When the (110) surface of Tl2ReCl2Br4 in C2/m, monoclinic (film 23.0 angstroms in thickness) is calculated with HISS (remark: not the ground state), the highest spin moment of any atom is 2.188 Bohr magnetons.
When the (110) surface of MnBiO4 in I4_1/amd, tetragonal (film 5.1 angstroms in thickness) is calculated with DFT-r2SCAN, the highest spin moment of any atom is 1.520 Bohr magnetons.
We ran rVV10 on a Ga substitutional on In in Np2Pd2In in P4/mbm, tetragonal (1 out of 6) (remark: not the ground state) and found that its highest spin moment of any atom is 3.423 Bohr magnetons.
When RbErS2 in R-3m, rhombohedral is calculated with PBEsol+SOC, the highest spin moment of any atom is 2.613 Bohr magnetons and the maximum absolute local orbital moment is 4.048 Bohr magnetons.
We ran PBEsol+SOC on BaSrCrNbO6 in F-43m (spins ferromagnetic) and found that its highest spin moment of any atom is 2.641 Bohr magnetons and its maximum absolute local orbital moment is 0.037 Bohr magnetons.
When the (100) surface of CsK2OsO4 in I-4m2, tetragonal (film 16.0 angstroms in thickness) is calculated with DFT-r2SCAN, the highest spin moment of any atom is 0.492 Bohr magnetons.
We ran DFT-r2SCAN on KNaSmNbO5 in P4/nmm, tetragonal and found that its highest spin moment of any atom is 4.882 Bohr magnetons.
We ran DFT (LDA) on Ca2VO3 in C2/m, monoclinic and found that its highest spin moment of any atom is 2.716 Bohr magnetons.
We ran PBEsol+SOC on KCeSiS4 in P21/m (remark: doubtful: the moment doesn't fit the electron count, so bands are partly filled on this k-mesh) and found that its highest spin moment of any atom is 0.906 Bohr magnetons and its maximum absolute local orbital moment is 0.792 Bohr magnetons.
We ran DFT-HSE06 on Rb3ErV2O8 in P-3m1, trigonal (remark: not the ground state) and found that its highest spin moment of any atom is 2.957 Bohr magnetons.
When AmSb in R-3m, rhombohedral is calculated with DFT-PBEsol, the highest spin moment of any atom is 6.215 Bohr magnetons.
When MgNiO2 in Pmmm is calculated with DFT-PBEsol, the highest spin moment of any atom is 1.241 Bohr magnetons.
We ran DFT-PBEsol on the (11-20) surface of MgCrF6 in P312 (4.8 Å film) and found that its highest spin moment of any atom is 1.610 Bohr magnetons.
We ran DFT-PBEsol on SnBi11Se9O12 in Amm2, orthorhombic (remark: doubtful) and found that its highest spin moment of any atom is 0.031 Bohr magnetons.
When double perovskite Ba2MnWO6 in Fm-3m is calculated with DFT-r2SCAN (remark: not the ground state), the highest spin moment of any atom is 4.493 Bohr magnetons. As measured, it has an ordered moment of 4.5 μB (cubic double perovskite, for Mn, 2 K, neutron powder diffraction).
We ran DFT-HSE06 on YIrCoO6 in P312 (remark: not the ground state) and found that its highest spin moment of any atom is 1.175 Bohr magnetons.
We ran DFT-r2SCAN on EuFCl in P4/nmm, tetragonal and found that its highest spin moment of any atom is 6.598 Bohr magnetons.
When CrSiTe3 in R-3, rhombohedral is calculated with mBJ, the highest spin moment of any atom is 2.921 Bohr magnetons. When CrSiTe3 (R-3) is measured, the ordered moment is 2.86 μB (layered rhombohedral, single crystal, for Cr, 2 K, dc magnetization).